According to r2SCAN, ferroelectric CsH2PO4 has a calculated E_g of 5.97 eV.
According to r2SCAN, the palladium arsenide PdAs (Pnma) has a mean Bader basin volume V_Bader of Pd of 16.5 Å3 and a mean Bader basin volume V_Bader of As of 18.1 Å3.
According to r2SCAN, BiCrS2 (P2/c) has a V_zz(Bi) of 74.3 ×10²¹ V/m², a η_Q(Bi) of 0.01, a Bi NQCC (absolute value) of 758 MHz, a frequency of the uppermost Bi NQR line of 126 MHz, a V_zz(Cr) of 1.13 ×10²¹ V/m² and a η_Q(Cr) of 0.10.
According to HSE06, ICl2 (P1) has a calculated E_g of 2.69 eV.
At the r2SCAN+rVV10 level, the gallium bismuth arsenide Ga4Bi3As (R3m) shows an optical absorption per unit volume of a small spherical particle in water between 400 and 700 nm of 10 μm²/μm³ and an optical absorption per unit volume of a small spherical particle in water between 700 and 1350 nm of 3.5 μm²/μm³.
At the HSE06 level, TaNbMo2Co10Al2 (Imm2) shows a V/N of 11.8 Å³ per atom.
At the r2SCAN+U+rVV10 level, MnGa2Br6 (C2/c) shows an E_f of -0.94 eV/atom.
At the r2SCAN + SOC level, Ag2AuAlF6 (C2/m) shows a spin-orbit-induced spin splitting in the valence band of 0.00 meV, a VB spin-splitting coefficient α of 0.00 eV Å, a spin splitting of the conduction band of 0.00 meV and a conduction-band spin-splitting constant α of 0.00 eV Å.
According to r2SCAN, Sr3Pd7Au2 intermetallic (R-3m) has a real permittivity ε′ at 633 nm of -4.1 and an absorptive part ε_2 of the complex permittivity for 633 nm light of 21.
According to HSE06, ordered Mg0.5Cd0.5S (P-4m2) (on the lattice of MgCdSe2) has a calculated E_g of 2.65 eV.
At the r2SCAN level, NiIr4ZnGa2 (P4/mmm) shows a volume magnetization μ_0M of 0.22 T and a spin polarisation P(E_F) of -37 %.
According to r2SCAN, the barium calcium zirconium oxide BaCa2Zr2O7 (Imm2) has an E_f of -3.43 eV/atom.
At the r2SCAN level, a random alloy of Fe0.5Pd1.5MnAl (I4/mmm) shows an average Pd–Al nearest-neighbor distance of 2.65 Å.
As measured, unstrained SiP (Cmc21) has a highest zone-centre phonon of 554 cm⁻¹ (polarised Raman). At the r2SCAN+D3(BJ) level, SiP (C2/m) (+1.5% uniaxial strain along [010]) (remark: without LO-TO splitting) shows a top zone-centre optical mode of 553 cm^-1.
According to r2SCAN, Sr4IrGa3 intermetallic (Pmm2) has a V/N of 29.7 Å³ per atom.
At the r2SCAN+rVV10 with HSE06 band edges level, the fcc Ag (111)/monoclinic Ta2O5 (100) interface (remark: this method failed a lab check: a barrier's change between two metals on one substrate) shows a φ_Bn of 0.273 eV and a φ_Bp of 4.41 eV.